Calculated properties

GGA-PBEsol run on V₇Cr intermetallic (space group I4/mmm) finished: computed E_gap = 0.0 eV
vdW-DF2 run on Ti₅Mo intermetallic (space group P4/mmm) finished: computed E_gap = 0.0 eV
HSE run on lead bismuth telluride (PbBi₄Te₇) (space group P-3m1) finished: computed E_gap = 0.9 eV [experiment: band gap = 0.2 eV]
HSE run on La2Co2Si (space group C2/c) finished: computed E_gap = 0.0 eV
HISS run on potassium silver carbide (KAgC₂) (space group P4/mmm), (110) plane strained biaxially by -2.25%, remaining dimensions unchanged finished: computed E_gap = 3.6 eV
HSE run on cadmium silicon phosphide chalcopyrite, (001) plane strained biaxially by -1.5%, remaining dimensions unchanged finished: computed E_gap = 2.1 eV [experiment: unstrained CdSiP2 (I-42d): band gap = 2.2 eV]
HISS run on Tl₂Au₂Se₃S (space group Amm2), -1.2% uniaxial strain parallel to [010] (remark: doubtful) finished: computed E_gap = 0.6 eV
HSE06+D3(BJ) run on TiSe2 (space group P63mc), at 3 GPa finished: computed E_gap = 0.0 eV [experiment: TiSe2 (1T, normal state (1x1x1), P-3m1) at ambient pressure: band gap = 0.07 eV (300 K, earlier equilibrium experiments)]
HSE run on lithium bismuth copper oxide (Li₄BiCuO₆) (space group C2) finished: computed E_gap = 2.9 eV
HSE run on Mg₅CdZn₄Sn₂ intermetallic (space group I4/mmm), +1.6% biaxial strain parallel to (001) finished: computed E_gap = 0.0 eV
HSE12 run on Ti3Mo2Si2C7 (space group R3m) finished: computed E_gap = 0.0 eV
HSE run on InGeSiSb (space group Cc) finished: computed E_gap = 0.8 eV
HSE run on C9H12O5 (space group P21) finished: computed E_gap = 6.3 eV
HSE run on V4O3F9 (space group P1) finished: computed E_gap = 2.6 eV
r²SCANh run on Ag₂ZnSiO₄ (space group Pc) finished: computed E_gap = 1.9 eV
r²SCAN run on delafossite CuScO2 (space group R-3m) finished: computed E_gap = 2.5 eV [experiment: optical gap = 3.88 eV (3-layer polytype, powder, UV-vis absorption spectra)]